Q: What does HSE06 give for Ag2RbKO4 (#38) (under 5 GPa pressure)?
A: The calculated minimum vertical band gap is 2.789 eV.

Task: estimate the HSE06 result for Zn4CsP2As (#123).
Answer: calculated minimum vertical band gap 0.939 eV

Q: What does HSE06 give for TiS2 (P63mc)?
A: The calculated minimum vertical band gap is 1.154 eV and the hole effective mass m_h* harmonically averaged over directions is 0.254 m0.

Q: What does HSE06+D3 give for AlGa7Se5S3 (#156) ([1-100], [11-20] shear strain component = +6.75%)?
A: The calculated minimum vertical band gap is 2.236 eV, the energy difference ΔE with respect to the unstrained lattice is 13.80 meV per atom and the shearing stress is 2.668 GPa.

Q: What does HSE06 give for Zn2Rb2OSe2 (#12) (uniaxial strain ∥ [100]: -2%)?
A: The calculated minimum vertical band gap is 3.118 eV.

Q: What does HSE06 give for β-tridymite SiO2 (#194) ([1-100], [0001] shear strain component = +3.6%)?
A: The calculated minimum vertical band gap is 7.172 eV, the energy difference ΔE with respect to the unstrained lattice is 3.367 meV per atom and the shearing stress is 1.775 GPa.
In experiments on unstrained SiO2 (P42/mnm), the optical gap is 8.75 eV (single crystal, 290 K, optical absorption threshold).

Task: estimate the TASK result for CaZn2As2 (P-3m1).
Answer: calculated minimum vertical band gap 1.450 eV

Q: What does r2SCAN give for LuY2LaO6 (#156)?
A: The calculated minimum vertical band gap is 4.591 eV.

Task: estimate the HSE06 result for BaPbTi2O6 (Amm2).
Answer: calculated minimum vertical band gap 3.776 eV

Task: estimate the B3PW91 result for Mg2Cd4S3Se3 (P3m1).
Answer: calculated minimum vertical band gap 2.402 eV

Q: What does HSE06 give for Cs2TlCl5 (I4mm) (+1.5% uniaxial strain along [110])?
A: The calculated minimum vertical band gap is 3.718 eV, the hole effective mass m_h* harmonically averaged over directions is 2.800 m0, the energy difference ΔE with respect to the unstrained lattice is 0.066 meV per atom and the uniaxial normal stress (compression negative) is 0.081 GPa.

Task: estimate the GW (G₀W₀@r2SCAN) result for AuCl3 (P21/c) (+1% biaxial strain in the (001) plane).
Answer: calculated minimum vertical band gap 3.742 eV